[PET-OMAD, anharmonic (SCPH), at 300 K (on a structure that the potential relaxed and DFT didn't)] AgCsCl2 [I-4m2], temperature: 300: SCPH atomic volume at room temperature using a machine learning interatomic potential = 30.03 A^3/atom, SCPH vibrational entropy S_vib at room temperature (MLIP) = 193.6 J/(mol K); vs experiment: AgCsCl2 (Cmcm): volume = 29.84 Å³/atom (diffraction)
[PET-MAD, anharmonic (SCPH), at 300 K, on a structure that the potential relaxed and DFT didn't] CuScSe2 [P3m1], temperature: 300: SCPH atomic volume at room temperature using a machine learning interatomic potential = 21.18 A^3/atom, SCPH vibrational entropy S_vib at room temperature (MLIP) = 143.2 J/(mol K)